DFT results

compound	symmetry	case	experimental value	method	remark	result
crystalline Zr3VN4 on amorphous ZrO2 with 7 O/nm² between them	-	-	-	DFT-r2SCAN	a learned potential made the glass; this method failed its lab check	effective work function of the metal on the dielectric 4.135 eV
tetragonal strontium palladium silicide (SrPdSi3)	I4mm	-	-	DFT-r2SCAN	-	Drude plasma energy 5.3 eV; rms Fermi velocity √⟨v_F²⟩ 0.79 ×10⁶ m/s; Allen–Dynes logarithmically averaged phonon energy 20 meV; coupling-weighted RMS phonon energy 25 meV; electron-phonon coupling constant λ times mean square phonon energy 350 meV²; phonon energy ħω where cumulative λ(ω) reaches λ/2 19 meV
hexagonal sodium silver carbide (NaAgC2)	P-6m2	-	-	DFT-HSE06	-	computed electronic band gap 3.54 eV
tetragonal La3AgAu2 intermetallic	P4/mmm	-	-	DFT-r2SCAN	-	distance between the nearest lanthanum and gold atoms 3.23 Å; distance between the nearest lanthanum and silver atoms 3.32 Å
monoclinic zinc titanium niobium oxide (ZnTiNb2O8)	P2	at 300 K	-	DFT-r2SCAN	-	κ-weighted median phonon group velocity for transport along the most conductive direction 2.4 km s⁻¹; median heat-carrier lifetime in the most thermally conductive direction 3.4 ps
orthorhombic CaGeS2	Pmc2_1	-	-	DFT-r2SCAN	-	maximum Pockels coefficient r_max 7.66 pm/V; max. electro-optic FOM (n³r) 170 pm/V; maximum electro-optic figure of merit n³r/ε (ε along the field) 6.34 pm/V
hexagonal thallium metal	P6_3/mmc	-	longitudinal speed of sound = 1630 m/s (293 K), transverse speed of sound = 480 m/s, Debye temperature = 90 K	rVV10	-	longitudinal elastic wave velocity 1.90 km s⁻¹; transverse acoustic velocity 0.757 km s⁻¹; characteristic Debye temperature Θ 79.1 K
cubic Li6O(PO4)Br	F-43m	-	-	DFT-r2SCAN	-	electron polaron coupling constant α 3.10; polaronic binding energy of a conduction electron 188 meV; electron polaron mass 1.1 m_e; average longitudinal optical (LO) phonon energy 58 meV
cubic FeCo2Zn intermetallic	Fm-3m	double counting: fixed, bands: r2scan, kelvin: 600	-	r2SCAN+DMFT at 600 K with a fixed double counting	-	magnetic-ion character at the poorer band edge in DMFT, set to 0 if gapless or if a wide band determines the gap 0.00 %; average long-lived magnetic moment of the Fe atoms from DMFT 2.46 Bohr magnetons
tetragonal EuAl4 intermetallic	I4/mmm	-	saturation moment per atom = 1.36 μB (tetragonal BaAl4-type, single crystal, in a saturating field, 2 K, magnetisation versus field)	DFT-r2SCAN	-	saturation magnetization 0.78 T; spin polarisation at the Fermi level 20 %
orthorhombic chromium manganese phosphide (CrMnP2)	Pmn2_1	-	-	PBEsol+DMFT	-	largest paramagnetic-state d-shell local moment at long times 0.724 Bohr magnetons; largest instantaneous d-electron local moment 2.007 Bohr magnetons; m*/m_band 1.670
Y3ScAg4	P4/mmm	(100) surface, ending in half a plane of Ag over Y3Sc	-	DFT-r2SCAN	-	E_vac − E_F 3.80 eV